With r2SCAN, we obtain for monoclinic Fe2P3S [Pm, monoclinic] an incompressibility of 160 GPa.

Calculations on orthorhombic Li4CaB10O16(OH)4 [Pnc2, orthorhombic] with r2SCAN yield an incompressibility of 68 GPa.

With r2SCAN, we obtain for Cs2LiNp3O12 [R-3m] an incompressibility of 48 GPa.

With r2SCAN, we obtain for monoclinic CaTi2WO8 [C2/m, monoclinic] an incompressibility of 91 GPa.

With HSE06, we obtain for YNbO4 [F-43m] an incompressibility of 69 GPa.

Calculations on monoclinic bismuth diselenide [C2/m, monoclinic] with r2SCAN+rVV10 yield an incompressibility of 32 GPa.

With PET-OMat-S+D3(BJ) (machine-learned potential), we obtain for PSeCl [P3m1] an incompressibility of 27 GPa.

With r2SCAN+rVV10, we obtain for triclinic C10H7BF2N2O2 [P-1, triclinic] an incompressibility of 13 GPa.

With r2SCAN, we obtain for tetragonal Y2FeAgC [P4/mmm, tetragonal] an incompressibility of 99 GPa.

Calculations on B2 SmZn with r2SCAN yield an incompressibility of 57 GPa.

Calculations on rhombohedral zinc sulphide [R3m, rhombohedral] with r2SCAN yield an incompressibility of 78 GPa. Experimentally, ZnS (sphalerite, F-43m) has a bulk modulus of 75.2 GPa.

With r2SCAN, we obtain for yttrium gallium garnet (Y3Ga5O12) an incompressibility of 176 GPa. Measurements on Y3Ga5O12 (Ia-3d) find a bulk modulus of 175 GPa (garnet, single crystal, from measured elastic constants, Brillouin scattering).

With PET-OMAD-S (machine-learned potential), we obtain for trigonal Nb3TiB2Sn2 [P3m1, trigonal] an incompressibility of 135 GPa.

Calculations on monoclinic Cu3Ni2RhO6 [C2/m, monoclinic] with r2SCAN+U yield an incompressibility of 151 GPa.

With r2SCAN, we obtain for delta′-niobium mononitride [P6_3/mmc, hexagonal] an incompressibility of 334 GPa. When NbN (hexagonal epsilon, P63/mmc) is measured, the bulk modulus is 373 GPa (ceramic, 300 K, ultrasonic measurements).

Calculations on tetragonal potassium tetrabromopalladate [P4/mmm, tetragonal] with r2SCAN+rVV10 yield an incompressibility of 15 GPa.

With r2SCAN, we obtain for Chevrel-phase Mo3Te4 an incompressibility of 37 GPa.

Calculations on monoclinic Pt2AuAg8 [C2/m, monoclinic] with EAM (force field) yield an incompressibility of 121 GPa.

With PBEsol, we obtain for monoclinic V2TaC2 [C2/c, monoclinic] an incompressibility of 242 GPa.

With r2SCAN+rVV10, we obtain for trigonal diindium triselenide [P-3m1, trigonal] an incompressibility of 35 GPa. As measured, In2Se3 (beta' (monoclinic, layered), C2/m) has a bulk modulus of 41.7 GPa (powder, synchrotron XRD in diamond anvil cell).

With PBEsol, we obtain for La4Zn3Ga [R-3m] an incompressibility of 54 GPa.

With MS2, we obtain for CeS [Fm-3m] an incompressibility of 78 GPa. As measured, it has a bulk modulus of 82 GPa (powder, isothermal, static compression).

Calculations on CuPbBi [F-43m] with PET-OMat-S (machine-learned potential) yield an incompressibility of 53 GPa.

Calculations on monoclinic Ba2Sr(BO3)2 [C2/m, monoclinic] with r2SCAN yield an incompressibility of 81 GPa.

With MACE-MPA-0 (machine-learned potential), we obtain for monoclinic Ni3S [C2/m, monoclinic] an incompressibility of 135 GPa.

Calculations on Ta2NbWRu2 [Cmmm] with HSE06 yield an incompressibility of 273 GPa.

Calculations on tetragonal Ag2CdO4 [I4_1/a, tetragonal] with PET-OMat-S+D3(BJ) (machine-learned potential) yield an incompressibility of 112 GPa.

Calculations on triclinic Ga3Sb3Te4Se2 [P-1, triclinic] with r2SCAN yield an incompressibility of 37 GPa.

Calculations on trigonal KSrRhF6 [P312, trigonal] with PET-MAD-S 1.6 (machine-learned potential) yield an incompressibility of 54 GPa.

With r2SCAN, we obtain for tetragonal LiAcNH [P4/nmm, tetragonal] an incompressibility of 70 GPa.

Calculations on monoclinic LaPdScSe3 [P2_1/m, monoclinic] with r2SCAN yield an incompressibility of 70 GPa.

With r2SCAN, we obtain for monoclinic Cu6Zn2Al [C2/m, monoclinic] an incompressibility of 143 GPa.